DFT results

| formula | space group | case | measured | method | result |
|---|---|---|---|---|---|
| SiO2 with the CFI topology at a temperature of 330 K and a pressure of 3 bar | - | SF6 only | - | r2SCAN-D4 | −ΔH_ads 36.1 kJ mol⁻¹ |
| B2NP | Pmc21 | - | - | GGA-PBEsol | longitudinal wave velocity of the polycrystalline aggregate 12.77 km s⁻¹; polycrystalline transverse sound velocity 8.213 km s⁻¹; Debye temperature from elastic constants 1311 K |
| fluorite-type lutetium dihydride | Fm-3m, cubic | (001)-plane biaxial strain: +2.25%, cell clamped out of plane | - | vdW-DF-cx | average DOS within approximately ±0.2 eV of the Fermi level 0.198 states/eV per atom; avg. Fermi velocity v_F 7.111 10⁵ m/s; strain energy 7.003 meV/atom; average in-plane normal stress (+ tensile, − compressive) 4.601 GPa |
| B1 magnesium selenide | - | P = 3 GPa | MgSe (zinc blende, F-43m) at ambient pressure: band gap = 4.05 eV (300 K) | GW (G₀W₀@LDA) | calculated electronic band gap 2.81 eV |
| Mo3B2 | Cmmm, orthorhombic | - | Mo3B2 (P4/mbm): density = 9.08 g/cm³ (X-ray density from lattice constants) | r²SCAN | ρ 9.02 g/cm^3; atomisation energy per atom 6.25 eV atom⁻¹; density of states at the Fermi level 0.46 per eV per atom |
| hafnium triselenide | P21/m, monoclinic | - | - | vdW-DF-cx | interlayer slip barrier per unit area 2.36 meV/Å²; sliding energy barrier (higher value if there are two interlayer gaps) 2.36 meV/Å² |
| NaBaP | P-62m | - | - | r2SCAN+rVV10 | ρ 3.77 g/cm^3; E_hull (compound itself excluded from the hull) -75 meV/atom; atomisation energy per atom 3.29 eV atom⁻¹ |
| ordered Cs0.5K0.5I | Fm-3m, cubic | - | - | a fit to the RPA's screening (on r2SCAN's bands) | inverse screening radius 1.17 Å⁻¹ |
| NaYCu2P2 | P-3m1 | - | - | r²SCAN | total magnetic moment per atom 0.00 μB per atom |
| UNi4B | P6/mmm, hexagonal | - | - | r²SCAN | −ΔE_rxn with H2O(s) 2.67 eV per molecule |
| Ag2RuNbO6 | C2, monoclinic | - | - | r²SCAN | largest local moment 1.48 μ_B; spontaneous magnetization 0.00 T; ferromagnetic stabilization energy relative to the lowest competing magnetic order -48 meV per magnetic atom |
| 3C-silicon carbide | F-43m, cubic | - | smallest direct gap = 6.0 eV (cubic, 300 K) | GW (G₀W₀@PBE) | calculated lowest direct band-gap energy E_dir 5.610 eV |
| Rb2KScBr6 | Fm-3m, cubic | - | - | r2SCAN+rVV10 | total magnetic moment per atom 0.00 μB per atom |
| GaNbS2Se2 | Pm, monoclinic | nanosheet, 2-layer | - | PBE+D3(BJ) | energy of cleavage 0.43 J m-2 |
| elemental silver | Fm-3m, cubic | P = 3 GPa | Ag (Fm-3m) at ambient pressure: volume = 17.06 Å³/atom (diffraction) | GFN1-xTB (tight binding) | volume 18.4 Å³/atom |
| rhombohedral Gd2Fe17 | - | - | formation enthalpy = -43.6 kJ/mol, or -0.0238 eV per atom (at 298 K, by solution calorimetry) | r²SCAN | formation energy from the elements 0.00 eV atom⁻¹ |
| Ra2Ba2Ta2O9 | P-3m1, trigonal | - | - | HSE | volume 17.6 Å³/atom |
| Cs2VBr4 | Imma, orthorhombic | - | - | r2SCAN+U | largest local moment 2.51 μ_B; spontaneous magnetization 0.00 T; ferromagnetic stabilization energy relative to the lowest competing magnetic order -118.7 meV per magnetic atom |
| KHV2O6 | R3 | - | - | GGA-PBEsol | lowest ω_opt(Γ) (< 0 if imaginary) -1450 1/cm |
| silicon diselenide | P41212, tetragonal | - | SiSe2 (Ibam): volume = 28.28 Å³/atom (diffraction) | GGA-PBE | volume 27.4 Å³/atom |
| AgIn5Te8 | P-42m, tetragonal | temperature: 300 | thermal conductivity = 1.08 W/(m K) (polycrystal, 295 K, laser flash) | Boltzmann equation in PET-MAD, on a structure that the potential relaxed and DFT didn't | average phonon thermal conductivity at 300 K from Boltzmann transport with an ML potential 1.97 W/m-K; highest principal lattice thermal conductivity at 300 K from the Peierls–Boltzmann equation with a machine-learned force field 2.25 W/m-K; κ_L along the lowest-κ direction at 300 K (MLIP, BTE) 1.40 W/m-K; lattice thermal conductivity anisotropy ratio κ_max/κ_min at 300 K (BTE, machine-learned potential) 1.61; isotropic average of κ_l at 300 K in the absence of isotopic disorder (MLFF-based Boltzmann transport calculation) 1.98 W/m-K; average phonon linewidth as a percentage of frequency at 300 K from a BTE calculation with a machine learning potential (MLP) 1.6 % |
| CuGaAlSbTe2 | Imm2, orthorhombic | - | - | r²SCAN | volume 28.0 Å³/atom |
| Nb3NiB3 | Cmcm | - | - | GGA-PBE | ρ 7.76 g/cm^3; E_hull (compound itself excluded from the hull) 18 meV/atom; atomisation energy per atom 7.04 eV atom⁻¹; density of states at the Fermi level 0.51 per eV per atom |
| Ca2Zr3O8 | R-3m, rhombohedral | - | - | HSE | calculated direct band gap 5.66 eV; ρ 4.28 g/cm^3; E_hull (compound itself excluded from the hull) 53 meV/atom |